{"formula": "MgZrRhAl", "sg": "#216", "xc": "r²SCAN", "mean on-site interatomic force constant (IFC) for Mg [N/m]": 123, "mean on-site interatomic force constant (IFC) for Zr [N/m]": 210, "mean on-site interatomic force constant (IFC) for Rh [N/m]": 117, "mean on-site interatomic force constant (IFC) for Al [N/m]": 115}
{"formula": "CaInSe2", "sg": "#123", "xc": "LDA", "Debye temperature from elastic constants [K]": 244.7}
{"formula": "Ca3ZnGa3", "sg": "C2/m", "xc": "r²SCAN", "width of the hyperbolic region [eV]": 0.00, "average interband contribution to Im(ε) in the 800–2500 nm range": 27}
{"formula": "AcBiV2O8", "sg": "#119", "xc": "r²SCAN", "average Bader charge of Bi [e]": 2.14, "average Bader charge of Ac [e]": 2.38, "average Bader charge of V [e]": 2.26, "average Bader charge of O [e]": -1.13}
{"formula": "MgCu2WN4", "sg": "I-42m", "case": "+3% uniaxial strain along [100], other dimensions held", "xc": "r²SCAN", "computed bandgap energy [eV]": 0.00}
{"formula": "Bi(SO4)F", "sg": "Pnma", "xc": "r²SCAN", "oxygen 2p occupation number per atom": 4.9, "O 2p-band center vs. VBM (occupied states) [eV]": -3.05, "fluorine 2p occupation number per atom": 5.6, "F 2p-band center vs. VBM (occupied states) [eV]": -2.80}
{"formula": "Mg6Zn2In", "sg": "#71", "xc": "r²SCAN", "V/N [Å³/atom]": 20.8}
{"formula": "Ba2ScGaO5", "sg": "Imma", "case": "at 600 K", "xc": "r²SCAN", "heat-carrier mean free path (median) [nm]": 8.2, "median phonon group velocity (heat-carrying modes) [km s⁻¹]": 2.7, "thermal-conductivity-weighted median phonon lifetime [ps]": 2.7}
{"formula": "Ca2TaIr4Ga3", "sg": "#115", "xc": "r²SCAN", "V/N [Å³/atom]": 18.6}
{"formula": "Na2Mo2O7", "sg": "#64", "xc": "r²SCAN shifted to the HSE06 gap", "RI (long-wavelength limit)": 1.96, "electronic part of the relative permittivity (εel)": 3.83, "n at 589 nm": 2.01, "Δn (long-wavelength limit)": 0.093, "birefringence Δn at 589 nm": 0.104, "Abbe number (νd)": 24}
{"formula": "amorphous GaSiSeS (atomic ratio Ga:Si:Se:S = 11:5:25.2:58.8)", "xc": "a learned potential", "mass per unit volume [g cm⁻³]": 2.807, "number density (ρN) [atoms/nm³]": 35.338, "average number of nearest neighbors per atom": 2.365}
{"formula": "TlCeGeS4", "sg": "P-1", "xc": "r²SCAN+rVV10 shifted to the HSE06 gap", "589 nm refractive index along an indicatrix axis inclined at 44° to a": 2.31, "589 nm refractive index along an indicatrix axis inclined at 46° to a": 2.33, "refractive index n for 589 nm light polarised at 26° to the c axis": 2.38}
{"formula": "Sc6Ni2Ru", "sg": "Immm", "xc": "r²SCAN", "average Bader charge of Sc [e]": 1.22, "average Bader charge of Ni [e]": -1.84, "average Bader charge of Ru [e]": -3.06}
{"formula": "C9H10BrNO4S", "sg": "#2", "xc": "r²SCAN+rVV10", "energy offset between the first and second valence bands [eV]": 0.25}
{"formula": "Mg2HgS3", "sg": "Fdd2", "xc": "r²SCAN", "pressure dependence ∂νi/∂P of the highest-frequency vibration [cm-1/GPa]": 7.8, "Gruneisen parameter of the highest phonon mode": 1.21, "lowest mode Grüneisen constant from 50 cm-1 upwards": -1.1, "B [GPa]": 59}
{"formula": "Ge8Se7S", "sg": "#2", "case": "V(S)", "xc": "HSE06", "(2+/0) thermodynamic transition level above the valence band edge [eV]": 0.58, "(2+/0) thermodynamic transition level below the conduction band edge [eV]": 0.85, "(0/-) thermodynamic transition level above the valence band edge [eV]": 0.87, "(0/-) thermodynamic transition level below the conduction band edge [eV]": 0.56, "(-/2-) thermodynamic transition level above the valence band edge [eV]": 1.02, "(-/2-) thermodynamic transition level below the conduction band edge [eV]": 0.41}
{"formula": "Cu2BeGeTe4", "sg": "I-4", "case": "at 600 K", "xc": "r²SCAN+rVV10", "cubic-to-harmonic force ratio in percent at classical thermal displacements": 29, "four-phonon percentage of the total scattering rate of heat-carrying phonons": 23, "percent of lattice heat conduction due to interband phonon tunneling": 2}
{"formula": "CaAlSiN3", "sg": "P21", "case": "(100) surface, 4.9 Å film", "xc": "LDA", "surface electron affinity (EA) [eV]": 1.43}
{"formula": "CuGa3As2Te2", "sg": "#115", "case": "Cr(Cu), defect formation energy minimized over growth conditions", "xc": "r²SCAN+rVV10 with HSE06 band edges", "formation energy with the Fermi level at midgap [eV]": 1.17}
{"formula": "MnAlO3", "sg": "#2", "xc": "r²SCAN+U", "zz component of the Mn electric-field-gradient tensor in its principal axis system [×10²¹ V/m²]": -2.30, "EFG asymmetry (Mn)": 0.51, "Mn quadrupolar coupling magnitude [MHz]": 18.3, "highest nuclear quadrupole resonance frequency of manganese [MHz]": 5.26, "zz component of the Al electric-field-gradient tensor in its principal axis system [×10²¹ V/m²]": -0.84, "EFG asymmetry (Al)": 0.49}
{"formula": "double perovskite Cs2NaFeCl6", "sg": "Fm-3m", "xc": "LAK", "V/N [Å³/atom]": 27.5, "observed": "volume 27.64 Å³/atom (300 K, diffraction)"}
{"formula": "Ba4Pd3O9", "sg": "P1", "xc": "r²SCAN", "electron effective mass me* at 16° from a [m_e]": 4.1, "conduction-band effective mass at 18° from the c axis [m_e]": 7.7, "effective electron mass at 15° to the b* axis [m_e]": 17}
{"formula": "Y2Se3", "sg": "#164", "xc": "G0W0 with spin-orbit coupling", "computed bandgap energy [eV]": 2.89}
{"formula": "SrP3", "sg": "C2/m", "case": "electrons", "xc": "HSE06 + spin-orbit coupling", "Seebeck coefficient at 900 K and a carrier concentration of 1e+18 cm⁻³ [μV K⁻¹]": -534, "Seebeck coefficient at 900 K and a carrier concentration of 1e+19 cm⁻³ [μV K⁻¹]": -417, "Seebeck coefficient at 900 K and a carrier concentration of 1e+20 cm⁻³ [μV K⁻¹]": -230, "Seebeck coefficient at 900 K and a carrier concentration of 1e+21 cm⁻³ [μV K⁻¹]": -77}
{"formula": "BaSrAgGe3", "sg": "#69", "xc": "r²SCAN", "shear elastic modulus [GPa]": 35.8, "Young's modulus [GPa]": 87.4, "Poisson ratio": 0.22, "theoretical density [g cm⁻³]": 5.69, "bulk modulus of elasticity [GPa]": 50.3, "universal anisotropic index": 0.40}
{"formula": "Ni6Ge5", "sg": "#12", "xc": "r²SCAN", "computed bandgap energy [eV]": 0.00}
{"formula": "(100) Hf2Sn surface", "sg": "#140", "case": "13.6 Å thick", "xc": "PBEsol", "specific surface energy [J/m^2]": 2.10}
{"formula": "Ta2W3", "sg": "#166", "case": "under uniaxial strain of -3% in the [0001] direction", "xc": "PBEsol", "V/N [Å³/atom]": 16.1}
{"formula": "MgIr2Zn3Ge2", "sg": "P3m1", "xc": "r²SCAN", "Re(ε) at 633 nm": 5.7, "imaginary part of the dielectric function at 633 nm": 12}
{"formula": "CaCuIn6", "sg": "P4/mmm", "xc": "r²SCAN", "zz component of the Ca electric-field-gradient tensor in its principal axis system [×10²¹ V/m²]": 1.11, "EFG asymmetry (Ca)": 0.00, "Ca quadrupolar coupling magnitude [MHz]": 1.10, "highest nuclear quadrupole resonance frequency of calcium [MHz]": 0.235, "zz component of the Cu electric-field-gradient tensor in its principal axis system [×10²¹ V/m²]": 0.03}
{"formula": "CuAgAu2", "sg": "#25", "xc": "r²SCAN", "ΔHf [eV per atom]": -0.01}
{"formula": "MgGeIn2Ga2O8", "sg": "#8", "xc": "r²SCAN", "theoretical density [g cm⁻³]": 5.939, "mean nearest-neighbour distance [Å]": 1.950, "lattice constant a [Å]": 9.911, "b-axis length [Å]": 6.447, "c-axis lattice parameter [Å]": 6.163, "conventional unit-cell parameter β [°]": 122.5}